Computed values

crystal  symmetry  theory  remark  average linear thermal expansion coefficient at 300 K [ppm/°C]  Grüneisen constant γ at 300 K  heat capacity at 300 K under constant pressure [J/(mol K)]  298.15 K entropy [J/(mol K)]  lab value
rocksalt KBr  -  GGA-PBEsol  -  38.58  1.589  51.72  95.62  linear thermal expansion coefficient 38.7 10⁻⁶/K (NaCl structure, 290 K, optical interference), Grüneisen parameter 1.49 (high-temperature limit, thermal expansion data), heat capacity 52.3 J/(mol K) (298 K), standard entropy 23.1 cal/(mol K) (298.15 K)
Ti₂CN  P4/mmm  GGA-PBEsol  -  6.194  1.725  71.36  52.60  TiC0.5N0.5 (alloy, Fm-3m): linear thermal expansion coefficient 8.8 10⁻⁶/K (298 to 1273 K, high-temperature powder XRD)
ordered InSb₀.₇₅As₀.₂₅  P-43m  PET-OMAD-S (machine-learned potential)  -  7.035  0.762  48.42  86.04  -
B2 GaRu  Pm-3m  PET-OMAD-S (machine-learned potential)  -  10.53  2.227  48.04  65.08  -
antifluorite K₂S  -  PET-OMAD-S (machine-learned potential)  -  31.55  1.537  75.60  118.98  heat capacity 74.68 J/(mol K) (298.15 K)
Heusler TiPd₂Al  -  GGA-PBEsol  -  12.12  2.362  98.44  148.72  -
B1 TaC  -  PET-OMAD-S (machine-learned potential)  -  6.096  2.019  37.08  46.72  linear thermal expansion coefficient 6.3 10⁻⁶/K (fcc), heat capacity 36.6 J/(mol K) (cubic), standard entropy 10.11 cal/(mol K) (298 K)
perovskite KTaO₃  -  PET-OMAD-S (machine-learned potential)  -  6.814  1.482  102.40  110.90  linear thermal expansion coefficient 6.7 10⁻⁶/K (cubic perovskite, single crystal), Grüneisen parameter 1.3 (perovskite, single crystal, 298 K), heat capacity 100 J/(mol K) (powder, 303.15 K, differential scanning calorimetry)
NaH  Fm-3m  PET-OMAD-S (machine-learned potential)  doubtful  45.25  1.428  36.64  39.32  linear thermal expansion coefficient 64 10⁻⁶/K (295 K, quoted from Handbook of Physical Quantities), heat capacity 36.4 J/(mol K) (298.15 K, evaluated compilation), standard entropy 40 J/(mol K) (298.15 K, evaluated compilation)
Au  Fm-3m  GGA-PBE  -  18.57  3.402  26.21  51.05  linear thermal expansion coefficient 14 10⁻⁶/K (fcc, 273 to 373 K), Grüneisen parameter 3.03 (fcc, 298 K, from expansion, compressibility and heat capacity), heat capacity 25.4 J/(mol K) (fcc), standard entropy 47.4 J/(mol K) (298.15 K, evaluated compilation)
magnesium lead germanide Mg₈Pb₃Ge  Pm-3m  GGA-PBEsol  -  18.14  1.483  290.3  434.9  -
ferroelectric LiNbO3  R3c  GGA-PBEsol  -  12.13  1.382  96.70  87.65  linear thermal expansion coefficient 11.1 10⁻⁶/K (polycrystal, 293 K), heat capacity 93 J/(mol K) (single crystal, congruent composition), standard entropy 85.4 J/(mol K) (hexagonal, 298 K)
otavite (CdCO3)  R-3c  GGA-PBEsol  -  8.244  1.009  81.85  98.00  linear thermal expansion coefficient -2.13 10⁻⁶/K (along a), heat capacity 82 J/(mol K) (298 K), standard entropy 25.2 cal/(mol K) (298 K)
ordered Rb₀.₂₅K₀.₇₅Cl  Pm-3m  GGA-PBEsol  -  38.07  1.619  51.40  86.74  -
Sr-Al compound SrAl₄  Fmmm  PET-OMAD-S (machine-learned potential)  -  18.01  1.593  117.35  152.45  -
B2 CaCd  Pm-3m  PET-OMAD-S (machine-learned potential)  -  20.12  1.449  49.80  88.60  -